Computed values

formula  space group  system  method  remark  result  measured
La4Cu2Sn5  C2/m  -  r²SCAN  -  field gradient Vzz (Cu) 1.53 ×10²¹ V/m²; field gradient's asymmetry (Cu) 0.22; quadrupole coupling size (Cu) 8.16 MHz; highest NQR line (Cu) 4.11 MHz  -
NaRuO3  R-3c  -  r²SCAN  without LO-TO splitting  highest zone-center phonon frequency 801 cm-1  -
(001)-oriented SrCuInS3 surface  P21/m, no. 11  thickness t = 8.1 Å  HSE  -  theoretical smallest direct gap 1.512 eV  -
Ti2Mo4Si5  Ibam  -  r²SCAN  -  colour CIELAB (L*) 76; colour CIELAB (a*) 2; colour CIELAB (b*) 1; colour CIELAB (C*) 2  -
Y2CrO6  C2/c, no. 15  -  r2SCAN shifted to the HSE06 gap  -  refractive index at 589 nm (along b) 2.30; refractive index at 589 nm (at 3° from c) 2.30; refractive index at 589 nm (nearly perpendicular to the bc plane) 2.37  -
Cs3KCdCl6  R-3c, no. 167  -  r2SCAN+rVV10  -  mean electron effective mass 0.54 m_e  -
Y3Ag  Immm  -  r²SCAN  -  plasma frequency 3.07 eV; rms Fermi velocity 2.94 ×10⁵ m/s; resistivity times mean free path 17.6 ×10⁻¹⁶ Ω m²; lowest plasma frequency 2.74 eV; highest plasma frequency 3.47 eV; resistivity times mean free path along best axis 15.7 ×10⁻¹⁶ Ω m²  -
TbScO3 (terbium scandate)  Pnma, no. 62  -  r²SCAN  4f levels left out  energy above hull 4 meV/atom; density 6.79 g/cm³  -
Ba2MgCu3As4  P-4m2, no. 115  -  r²SCAN  -  mean interband ε2 from 800 to 2500 nm 6.2  -
SrZnC2O6  R-3, no. 148  +0.75% (10-10) biaxial strain  HSE  -  theoretical smallest direct gap 6.721 eV; energy relative to the unstrained cell 0.512 meV/atom; mean in-plane stress, positive in tension 0.931 GPa  -
spinel dilithium tetrachlorozincate  -  -  r²SCAN  -  bulk over shear modulus 2.05; longitudinal sound speed 4.72 km/s; transverse sound speed 2.56 km/s; mean sound speed 2.86 km/s; Debye temperature 316 K; minimum lattice thermal conductivity 0.75 W/(m K)  -
Ba2SbS3  Immm, no. 71  -  r2SCAN+rVV10  -  field gradient Vzz (Ba) 3.82 ×10²¹ V/m²; field gradient's asymmetry (Ba) 0.13; quadrupole coupling size (Ba) 21.8 MHz; highest NQR line (Ba) 10.9 MHz; field gradient Vzz (Sb) -28.0 ×10²¹ V/m²; field gradient's asymmetry (Sb) 0.33  -
CuRuTaO6  P42nm, no. 102  -  r²SCAN  -  density 7.49 g/cm³  -
BiP3S2Te4  R3m  -  LDA  -  volume 24 Å³/atom  -
Ru3ZnAl4  P4/mmm, no. 123  -  r²SCAN  -  permittivity at 633 nm (ε1) 0.74; permittivity at 633 nm (ε2) 17  -
C15H10Cl2O  P-1, no. 2  -  r2SCAN+rVV10  -  nearest neighbours (C–H) 1.08 Å; nearest neighbours (C–O) 1.23 Å; nearest neighbours (C–C) 1.35 Å; nearest neighbours (C–Cl) 1.73 Å  -
Fm-3m LiF (100)/R-3m NaRhO2 (10-14)  -  -  r2SCAN+rVV10 with HSE06 band edges  -  valence offset (film less substrate) -4.86 eV; conduction offset (film less substrate) 3.74 eV  -
Ti2As  Pnma, no. 62  -  r²SCAN  -  field gradient Vzz (As) 6.17 ×10²¹ V/m²; field gradient's asymmetry (As) 0.30; quadrupole coupling size (As) 46.4 MHz; highest NQR line (As) 23.6 MHz  -
NaCu2PSe4  I-42m, no. 121  -  r²SCAN  -  energy above hull 27 meV/atom; cohesive energy 3.22 eV/atom; density 4.61 g/cm³  -
BiVO4 (bismuth orthovanadate)  C2, no. 5  -  r²SCAN  -  electron Frohlich coupling 3.00; electron polaron binding 170 meV; electron polaron mass 2.6 m_e; mean longitudinal polar phonon 55 meV  -
Li4PbO4 (lithium orthoplumbate)  Cmcm, no. 63  -  r2SCAN, Reuss's bound at 300 K  -  Reuss bulk modulus at 300 K by r2SCAN 65.6 GPa  -
MgS/Ge interface grown on GaAs(110)  -  -  HSE06 + spin-orbit coupling  -  hole barrier from the first layer into the second -3.314 eV; theoretical first layer's gap 4.532 eV; theoretical second layer's gap 0.711 eV  -
WS2  P-6m2  -  r2SCAN+rVV10  -  volume 19 Å³/atom  WS2 (R3m): volume = 17.74 Å³/atom (diffraction)
Cu3MgFe2O8  R-3m, no. 166  -  r2SCAN+U  -  largest atomic moment 3.71 μB; magnetisation 0.41 T; size of the spin polarisation at Fermi level 100 %; lead of parallel spins over the best other order -180 meV per magnetic atom  -
CaAlSiH  P3m1, no. 156  -  HSE06 + spin-orbit coupling  -  undoped conductivity over relaxation time (a, 600 K) 0.0018 ×10¹⁸ per Ω m s; undoped conductivity over relaxation time (a, 900 K) 0.058 ×10¹⁸ per Ω m s; undoped conductivity over relaxation time (c, 600 K) 0.00068 ×10¹⁸ per Ω m s; undoped conductivity over relaxation time (c, 900 K) 0.020 ×10¹⁸ per Ω m s  -
Cr4Ti5GeO18  P-1  -  HSEsol  without LO-TO splitting  highest zone-center phonon frequency 830 cm-1  -
NaCuPd2F8  C2/m  -  r2SCAN+U  -  net magnetic moment 0.0 μB/atom  -
Ti2Ni  Fd-3m, no. 227  -  r²SCAN  -  plasma frequency 1.58 eV; rms Fermi velocity 1.18 ×10⁵ m/s; resistivity times mean free path 26.2 ×10⁻¹⁶ Ω m²; spin polarisation of current -7 %  -
Sc2Co5ZnB2  P4/mbm, no. 127  -  r²SCAN  -  formation energy -0.4 eV/atom  -
Nb5Mo4Ir  P4/mmm, no. 123  -  r²SCAN  -  mean Bader basin volume (Nb) 14.5 Å³; mean Bader basin volume (Mo) 18.1 Å³; mean Bader basin volume (Ir) 20.9 Å³  -
HfZr5N5  C2/m, no. 12  -  linear response in r2SCAN  -  electron-phonon coupling λ 0.61  -
Fm-3m Ag (100)/I4/mmm OsAl2 (001)  -  -  r2SCAN+rVV10 with HSE06 band edges  this method failed a lab check: a barrier's change between two metals on one substrate  electron barrier 0.319 eV; hole barrier 0.716 eV  -